Nb7Te6 (niobium telluride) (P-1)
functional: r²SCAN
modulus of elasticity in shear: 32 GPa
Young's modulus (Y): 79 GPa

TaFeAs (tantalum iron arsenide) (Pnma)
functional: r²SCAN
modulus of elasticity in shear: 82 GPa

Na4Al3Ge3O12Cl (P-43n)
functional: r²SCAN
modulus of elasticity in shear: 25.2 GPa
Young's modulus (Y): 65.7 GPa
Poisson ratio: 0.31
volumetric mass density: 2.79 g/cm3
modulus of hydrostatic compression: 56.3 GPa
elastic anisotropy (universal index): 0.36

SnZr2C MAX phase
functional: r2SCAN+rVV10
modulus of elasticity in shear: 89 GPa
Young's modulus (Y): 220 GPa
observed: Young's modulus 178 GPa

YbCuO2 (R-3m)
functional: r2SCAN+U
modulus of elasticity in shear: 36 GPa
Young's modulus (Y): 99 GPa

BiMn2SnO6 (P1)
functional: r2SCAN+U
modulus of elasticity in shear: 52.1 GPa
Young's modulus (Y): 138 GPa
Poisson ratio: 0.33
volumetric mass density: 7.03 g/cm3
modulus of hydrostatic compression: 126 GPa
elastic anisotropy (universal index): 0.59

intermetallic YTaCo (P4/nmm)
functional: r²SCAN
modulus of elasticity in shear: 44.8 GPa
Young's modulus (Y): 119 GPa
Poisson ratio: 0.33
volumetric mass density: 9.19 g/cm3
modulus of hydrostatic compression: 114 GPa
elastic anisotropy (universal index): 0.17

Ag3Al (Pmmn)
functional: r²SCAN
modulus of elasticity in shear: 23.8 GPa
Young's modulus (Y): 66.7 GPa
Poisson ratio: 0.40
volumetric mass density: 8.75 g/cm3
modulus of hydrostatic compression: 108 GPa
elastic anisotropy (universal index): 1.8
observed: Ag3Al (Mn type (cP20), P4332): density 8.7 g/cm³

LaRuIn2 (Cmcm)
functional: r²SCAN
modulus of elasticity in shear: 24.5 GPa
Young's modulus (Y): 66.3 GPa
Poisson ratio: 0.35
volumetric mass density: 8.39 g/cm3
modulus of hydrostatic compression: 75.6 GPa
elastic anisotropy (universal index): 7.8

RbAuTe2 (rubidium gold telluride) (P4/mbm)
functional: r2SCAN+rVV10
modulus of elasticity in shear: 11 GPa
Young's modulus (Y): 29 GPa

MgMn3O4 (magnesium manganese oxide) (P63mc)
functional: r2SCAN+U
modulus of elasticity in shear: 31 GPa
Young's modulus (Y): 87 GPa

SrCuPF (P4/nmm)
functional: r²SCAN
modulus of elasticity in shear: 41 GPa
Young's modulus (Y): 103 GPa

intermetallic Mg2CuAl (P63/mmc)
functional: r²SCAN
modulus of elasticity in shear: 44.7 GPa
Young's modulus (Y): 110 GPa
Poisson ratio: 0.23
volumetric mass density: 3.33 g/cm3
modulus of hydrostatic compression: 66.4 GPa
elastic anisotropy (universal index): 0.24

permingeatite (Cu3SbSe4)
functional: r2SCAN+rVV10
modulus of elasticity in shear: 23 GPa
Young's modulus (Y): 62 GPa
observed: shear modulus 19 GPa (298 K), Young's modulus 53 GPa (298 K)

NbTeI (P31m)
functional: r2SCAN+rVV10
modulus of elasticity in shear: 18 GPa
Young's modulus (Y): 46 GPa

intermetallic Y4Mg3Al (R-3m)
functional: r²SCAN
modulus of elasticity in shear: 32.5 GPa
Young's modulus (Y): 80.1 GPa
Poisson ratio: 0.23
volumetric mass density: 3.58 g/cm3
modulus of hydrostatic compression: 49.6 GPa
elastic anisotropy (universal index): 2.0